First-principles data

Task: estimate the r²SCAN+U result for manganese orthostannate (space group Imma) (at a temperature of 600 K).
Answer: third- to second-order force ratio F_3/F_2 in percent at classical thermal displacements 25, four-phonon scattering as a percentage of all scattering of heat-carrying phonons 10 and coherence contribution to lattice thermal conductivity in percent 9

Task: estimate the HSE06 with spin–orbit coupling result for holes in Ge2TeSe (space group R3m).
Answer: highest power factor normalised by the relaxation time at 300 K 5.5 ×10¹⁰ W/(m K² s), highest power factor normalised by the relaxation time at 600 K 13 ×10¹⁰ W/(m K² s) and highest power factor normalised by the relaxation time at 900 K 24 ×10¹⁰ W/(m K² s)

Q: What does r²SCAN+DMFT at 600 K with a fixed double counting give for MnFe4Si3 (space group Amm2)?
A: The T_vis of a 10 nm metal film from DMFT is 31 %, the energy gap of the paramagnetic phase in the DMFT optical-response calculation is 0.0 eV, the ratio of DMFT to DFT optical spectral weight up to 0.5 eV is 97 %, the α_DMFT(λ = 5000 nm) is 21.7 per μm, the 5000 nm optical reflectivity within DMFT is 80 % and the DMFT solar absorptance of a flat surface is 48.8 %.

Q: What does r²SCAN with spin–orbit coupling give for holes in NbS2Br2 (space group P-1)?
A: The highest power factor normalised by the relaxation time at 300 K is 11 ×10¹⁰ W/(m K² s), the highest power factor normalised by the relaxation time at 600 K is 14 ×10¹⁰ W/(m K² s) and the highest power factor normalised by the relaxation time at 900 K is 12 ×10¹⁰ W/(m K² s).

Task: estimate the r2SCAN result for Ti2NbSi (space group Cmcm).
Answer: stiffness matrix element C44 74.4 GPa, stiffness matrix element C55 79.5 GPa and stiffness matrix element C66 78.8 GPa

Task: estimate the HSE06 with spin–orbit coupling result for holes in ordered Mg0.75Zn0.25Se (space group P-43m).
Answer: highest power factor normalised by the relaxation time at 300 K 9.3 ×10¹⁰ W/(m K² s), highest power factor normalised by the relaxation time at 600 K 31 ×10¹⁰ W/(m K² s) and highest power factor normalised by the relaxation time at 900 K 55 ×10¹⁰ W/(m K² s)

Q: What does HSE06 give for Ba6AsSe2I3 (space group C2/m)?
A: The calculated E_g^SOC is 0.00 eV.

Task: estimate the r2SCAN result for CrZn8 (space group I4/mmm).
Answer: chromium 3d occupation number per atom 5.4, occupied Cr 3d band center relative to the Fermi level -1.96 eV, zinc 3d occupation number per atom 10 and occupied Zn 3d band center relative to the Fermi level -7.90 eV

Q: What does r²SCAN+U give for manganous phosphate (space group P21/c)?
A: The mean atomic volume is 12.1 Å3/atom.
Experiment gives Mn3(PO4)2 (P21/c) a volume of 12.00 Å³/atom (diffraction).

Q: What does PBEsol give for Ga2SeTe2 (space group Cc) (remark: without LO-TO splitting)?
A: The highest phonon wavenumber at q = 0 (without LO–TO splitting) is 266 cm^-1.

Q: What does r2SCAN give for SrGe(BO3)2 (space group R-3)?
A: The Ge quadrupolar coupling constant C_Q (absolute value) is 3.51 MHz, the Ge NQR frequency ν_NQR (highest line) is 0.584 MHz, the EFG V_zz (B) is 2.80 ×10²¹ V/m², the EFG asymmetry parameter η at the B site is 0.00, the B quadrupolar coupling constant C_Q (absolute value) is 2.75 MHz and the B NQR frequency ν_NQR (highest line) is 1.38 MHz.

Q: What does r²SCAN+rVV10 give for bilayer BaPSe3 (remark: this method failed a lab check: work of separation)?
A: The energy per unit area required to separate the layers is 0.332 J/m².

Q: What does r²SCAN+rVV10 give for Cs3Sc2USe6 (space group C2/m)?
A: The formation energy from the elements is -1.77 eV/atom.

Q: What does r²SCAN+rVV10 give for Cs3La2PaS6 (space group C2/m)?
A: The formation energy from the elements is -2.02 eV/atom.

Task: estimate the r2SCAN result for Li2Cu2ZrSe4 (space group C2/m).
Answer: EFG V_zz (Li) 0.109 ×10²¹ V/m², EFG asymmetry parameter η at the Li site 0.07, Li quadrupolar coupling constant C_Q (absolute value) 0.105 MHz, Li NQR frequency ν_NQR (highest line) 0.053 MHz, EFG V_zz (Cu) 1.06 ×10²¹ V/m² and EFG asymmetry parameter η at the Cu site 0.16

Q: What does r²SCAN+rVV10 give for glassy Zr0.67Al0.33O0.75N0.72 (remark: a learned potential made the glass)?
A: The harmonic phonon specific heat at 500 K is 0.585 kJ/(kg K) and the harmonic phonon specific heat at 600 K is 0.608 kJ/(kg K).

Q: What does r2SCAN give for Sc6Zn2Ga (space group Immm)?
A: The free-carrier plasma frequency is 1.60 eV, the square root of the mean-square Fermi velocity is 1.55 ×10⁵ m/s, the ρ_0λ product is 33.8 ×10⁻¹⁶ Ω m², the smallest principal plasma frequency is 1.40 eV, the ω_p,max is 1.75 eV and the ρλ along the most favorable axis is 28.8 ×10⁻¹⁶ Ω m².

Task: estimate the r²SCAN+rVV10 with HSE06 band edges result for O_P in ordered In0.875Al0.125P (space group F-43m) (Wyckoff position 16e (0.88, 0.88, 0.88), at the chemical potential limit most favorable to the defect).
Answer: defect formation energy at the valence band maximum (q = +1) 2.23 eV, defect formation energy at the valence band maximum (q = 0) 3.43 eV and defect formation energy at the valence band maximum (q = -1) 4.94 eV

Q: What does revTPSS give for Fe7Al (space group Fm-3m) (fixed Ni7Al cell)?
A: The magnetic moment per atom is 1.89 μB per atom.

Q: What does r²SCAN+rVV10 give for Gd2SbI2 (space group P-3m1)?
A: The calculated E_g^SOC is 0.00 eV.

Task: estimate the r2SCAN result for Ba5Ca (space group C2/m).
Answer: calculated E_gap 0.00 eV

Q: What does r2SCAN give for half-Heusler VCoGe (at a temperature of 600 K)?
A: The 50% thermal conductivity accumulation frequency at 100 nm grain size is 136 cm^-1 and the 90% thermal conductivity accumulation frequency at 100 nm grain size is 258 cm^-1.

Q: What does r²SCAN+rVV10 give for C16H13NO (space group P-1)?
A: The mean atomic volume is 9.1 Å3/atom.

Task: estimate the r²SCAN shifted to the HSE06 gap result for Li4HfIrO6 (space group C2).
Answer: n(0) 2.15, optical permittivity ε_opt 4.64, n(589 nm) 2.17, long-wavelength Δn 0.186, birefringence value (Δn) at λ = 589 nm 0.228 and E_onset (direct absorption, α = 1/μm) 1.62 eV

Task: estimate the r2SCAN result for LaPtAl (space group Pnma).
Answer: La a-axis RMS displacement at 298 K 0.091 angstrom, RMS atomic displacement (La, b axis, 298 K) 0.090 angstrom, root-mean-square displacement of lanthanum along the c axis at 298 K 0.095 angstrom, Pt a-axis RMS displacement at 298 K 0.090 angstrom, RMS atomic displacement (Pt, b axis, 298 K) 0.090 angstrom and root-mean-square displacement of platinum along the c axis at 298 K 0.096 angstrom

Q: What does r2SCAN give for PrCr2Al20 (space group Fd-3m)?
A: The reflectance (λ = 450 nm) is 65 %, the reflectance (λ = 550 nm) is 70 %, the reflectance (λ = 633 nm) is 72 % and the reflectance (λ = 650 nm) is 72 %.

Q: What does PBEsol give for HfMo3Ga2C2 (space group P3m1)?
A: The softest optical mode frequency at q = 0 (negative if unstable) is 75.40 cm^-1, the phonon-limited basal-plane resistivity at 300 K is 26.83 micro-ohm cm, the ρ_c (phonon-limited, 300 K) is 274.0 micro-ohm cm, the electron-phonon coupling constant λ is 0.590 and the electronic mean free path at T = 300 K is 3.692 nm.

Task: estimate the r²SCAN+rVV10 result for trigonal InSiTe3(0001) with an InSe(0001) (P-6m2) overlayer.
Answer: work per unit area to separate the interface into two free surfaces 0.27 J/m², minimum interfacial distance 3.91 angstrom and interface dipole potential 0.10 eV

Task: estimate the r2SCAN result for K2Ag2In (space group Immm).
Answer: B_0 23 GPa

Q: What does r2SCAN give for IrGeP (space group Pmn21) (at 600 K)?
A: The third- to second-order force ratio F_3/F_2 in percent at classical thermal displacements is 18, the four-phonon scattering as a percentage of all scattering of heat-carrying phonons is 7 and the coherence contribution to lattice thermal conductivity in percent is 0.00.

Task: estimate the r²SCAN and r²SCAN+rVV10 result for Ba5SeS4 (space group Immm).
Answer: ε_s 12.6

Task: estimate the SevenNet-l3i5 (machine-learned potential) result for Y2AsO2 (space group I4/mmm).
Answer: B_0 67 GPa